{"compound": "cotunnite (PbCl2)", "method": "HSE06 hybrid DFT", "calculated smallest direct gap [eV]": 4.97, "calculated E_g (with SOC) [eV]": 4.14, "calculated min. direct gap (incl. SOC) [eV]": 4.30, "observed": "band gap 4.86 eV (orthorhombic, 5 K, from n=1 and n=2 excitons, assumed hydrogenic, exciton series)"}
{"compound": "LiTlCl4", "space_group": "P-42c", "method": "HSE06 hybrid DFT", "calculated smallest direct gap [eV]": 3.61, "calculated E_g (with SOC) [eV]": 3.59, "calculated min. direct gap (incl. SOC) [eV]": 3.59}
{"compound": "Sr2MnTiO6", "space_group": "Fm-3m", "method": "HSE06 hybrid DFT", "calculated smallest direct gap [eV]": 2.68}
{"compound": "MgMoF8", "space_group": "P-3", "method": "HSE06+D3", "calculated smallest direct gap [eV]": 5.56, "calculated density [g/cm3]": 3.39}
{"compound": "C10H6AgNO2", "space_group": "P-1", "method": "HSE06 hybrid DFT", "calculated smallest direct gap [eV]": 3.02, "calculated E_g (with SOC) [eV]": 3.00}
{"compound": "monoclinic V2O3", "method": "GW (G₀W₀@HSE06)", "calculated smallest direct gap [eV]": 2.32, "calculated E_g (with SOC) [eV]": 2.25, "QP weight at the VBM": 0.74, "QP renormalization factor Z_CBM": 0.75, "observed": "optical gap 0.66 eV (monoclinic, low-temperature insulating phase), band gap 0.6 eV (at an unstated temperature)"}
{"compound": "AgMg2F5", "space_group": "Cmcm", "method": "HSE06 hybrid DFT", "calculated smallest direct gap [eV]": 4.28, "calculated E_g (with SOC) [eV]": 4.23}
{"compound": "Cs4KF5", "space_group": "I4/m", "method": "HSE06 hybrid DFT", "calculated smallest direct gap [eV]": 7.43, "calculated E_g (with SOC) [eV]": 7.29}
{"compound": "C5H9N2O4P", "space_group": "P2_1", "method": "HSE06 hybrid DFT", "calculated smallest direct gap [eV]": 4.10, "calculated E_g (with SOC) [eV]": 4.08}
{"compound": "Ga4B6O15", "space_group": "R3", "method": "r2SCAN meta-GGA", "calculated smallest direct gap [eV]": 5.67}
{"compound": "AgBrCl", "space_group": "Cm", "method": "HSE06 hybrid DFT", "calculated smallest direct gap [eV]": 1.44}
{"compound": "CsTl2CuBr5", "space_group": "I4/mcm", "method": "HSE06 hybrid DFT", "calculated smallest direct gap [eV]": 0.67}
{"compound": "RbNa2InBr4", "space_group": "P2/m", "method": "HSE06 hybrid DFT", "calculated smallest direct gap [eV]": 3.75, "calculated E_g (with SOC) [eV]": 3.46}
{"compound": "CoAuSe4", "space_group": "P2/m", "method": "HSE06 hybrid DFT", "calculated smallest direct gap [eV]": 1.08, "calculated E_g (with SOC) [eV]": 0.26, "calculated min. direct gap (incl. SOC) [eV]": 1.05}
{"compound": "Ga3ZrCl7", "space_group": "Cm", "method": "HSE06 hybrid DFT", "calculated smallest direct gap [eV]": 3.14, "calculated E_g (with SOC) [eV]": 3.09}
{"compound": "HgCrO4", "space_group": "P21/c", "method": "HSE06 hybrid DFT", "calculated smallest direct gap [eV]": 3.23, "calculated E_g (with SOC) [eV]": 3.21}
{"compound": "Ba3Sr3As4P2", "space_group": "P-62m", "method": "HSE06 hybrid DFT", "calculated smallest direct gap [eV]": 1.32, "calculated E_g (with SOC) [eV]": 0.88}
{"compound": "C12H7BrCl2O3S", "space_group": "P-1", "method": "HSE06 hybrid DFT", "calculated smallest direct gap [eV]": 4.32, "calculated E_g (with SOC) [eV]": 4.30}
{"compound": "La3In2Ga3O12", "space_group": "Ia-3d", "method": "HSE06 hybrid DFT", "calculated smallest direct gap [eV]": 4.55, "calculated E_g (with SOC) [eV]": 4.54}
{"compound": "Ba2GeP2", "space_group": "P21/c", "method": "HSE06 hybrid DFT", "calculated smallest direct gap [eV]": 1.18, "calculated E_g (with SOC) [eV]": 0.94}
{"compound": "VFeRuAl", "space_group": "F-43m", "method": "HSE06 hybrid DFT", "calculated smallest direct gap [eV]": 1.04}
{"compound": "C11H11NO4", "space_group": "P2_1", "method": "r²SCAN+rVV10", "calculated smallest direct gap [eV]": 4.74}
{"compound": "cubic spinel CdCr2O4", "method": "DFT (PBE)", "calculated smallest direct gap [eV]": 1.45}
{"compound": "post-aragonite BaCO3", "method": "HSE06 hybrid DFT", "calculated smallest direct gap [eV]": 6.52, "calculated E_g (with SOC) [eV]": 6.46, "calculated density [g/cm3]": 4.85, "energy above the convex hull of competing phases [meV per atom]": 76, "observed": "BaCO3 (witherite, Pnma): density 4.29 g/cm³ (specific gravity)"}
{"compound": "SrMgSnSe4", "space_group": "Fdd2", "system": "on the r2SCAN+rVV10 structure", "method": "HSE06 with spin-orbit coupling", "calculated smallest direct gap [eV]": 2.75}
{"compound": "RaFe2Se3", "space_group": "Pm", "method": "HSE06 hybrid DFT", "calculated smallest direct gap [eV]": 2.07, "calculated E_g (with SOC) [eV]": 1.99}
{"compound": "Cd2AuGaTe4", "space_group": "I-42m", "method": "HSE06 hybrid DFT", "calculated smallest direct gap [eV]": 0.87}
{"compound": "SrVF7", "space_group": "P2_1/m", "method": "HSE06 hybrid DFT", "calculated smallest direct gap [eV]": 4.26, "calculated E_g (with SOC) [eV]": 4.23}
{"compound": "Na2CuRhF8", "space_group": "C2/m", "method": "r²SCAN+U", "calculated smallest direct gap [eV]": 0.71}
{"compound": "MoSe3", "space_group": "Immm", "method": "r²SCAN+rVV10", "calculated smallest direct gap [eV]": 0.94}
{"compound": "Bi3InTe6", "space_group": "R3m", "method": "HSE06 hybrid DFT", "calculated smallest direct gap [eV]": 0.95, "calculated E_g (with SOC) [eV]": 0.00}
{"compound": "ZnPdTeO6", "space_group": "P-31c", "method": "HSE06 hybrid DFT", "calculated smallest direct gap [eV]": 3.29, "calculated E_g (with SOC) [eV]": 3.25, "calculated min. direct gap (incl. SOC) [eV]": 3.30}